Bi3Se4 (bismuth selenide) (#166); r2SCAN+rVV10; volume per atom: 29.1 Å³ per atom; vs lab value: volume 29.67 Å³/atom (diffraction)
InSeCl (Cm); HSE06+D3; volume per atom: 25.1 Å³ per atom
YbSnSb (ytterbium tin antimonide) (#63); BEEF-vdW; volume per atom: 27.5 Å³ per atom
Al2PAs (#156), +1.2% biaxial strain in the (0001) plane; PET-MAD-S 1.6 (machine-learned potential); volume per atom: 22.2 Å³ per atom
ScTaGeH (#139); DFT-PBEsol; volume per atom: 14.0 Å³ per atom
In3SbAs2 (#36); MACE-MPA-0+D3(BJ) (machine-learned potential); volume per atom: 30.5 Å³ per atom
Ag5CuSn2 (Pm), +1% biaxial strain in the (001) plane; PET-OMat-S (machine-learned potential); volume per atom: 18.8 Å³ per atom
Pt-Al compound Pt2Al3 (#164); DFT-PBEsol; volume per atom: 15.9 Å³ per atom